delafossite ScCuO2 in R-3m; LDA; calculated bandgap: 2.19 eV; vs experiment: optical gap = 3.88 eV (3-layer polytype, powder, UV-vis absorption spectra)
half-Heusler LiZnAs in F-43m; HSE06; calculated bandgap: 1.64 eV; vs experiment: band gap = 1.51 eV (300 K, optical absorption edge)
cubic elpasolite Cs2NaYF6; HSE06; calculated bandgap: 9.12 eV
rhombohedral ordered Ga0.5Al0.5N in R3m; HSE06@PBE; calculated bandgap: 4.03 eV
hcp Zn in P63/mmc, under biaxial strain of +3% in the (11-20) plane; LDA; calculated bandgap: 0.00 eV; vs experiment: unstrained Zn (P63/mmc): band gap = 0 eV (a metal, no gap)
antifluorite Mg2Si, under biaxial strain of -1.5% in the (001) plane; LDA; calculated bandgap: 0.00 eV; vs experiment: unstrained Mg2Si (antifluorite, Fm-3m): band gap = 0.77 eV (0 K)
Sr2AcN2 in P-3m1; r2SCAN+rVV10; calculated bandgap: 0.00 eV
pyrite-type MgTe2 in Pa-3; HSE06; calculated bandgap: 1.82 eV
cubic LiGaGe in F-43m; PBEsol; calculated bandgap: 0.00 eV
cubic Pt4Cu3In in Im-3m; r²SCAN; calculated bandgap: 0.00 eV
orthorhombic BiCuSBr2 in Cmcm; optB86b-vdW; calculated bandgap: 0.24 eV
rhombohedral Sb2Te3 in R-3m, two-dimensional (2D) nanosheet, layer count 1; PBE+D3(BJ); calculated bandgap: 0.76 eV; vs experiment: bulk Sb2Te3 (tetradymite, R-3m): band gap = 0.3 eV (298 K)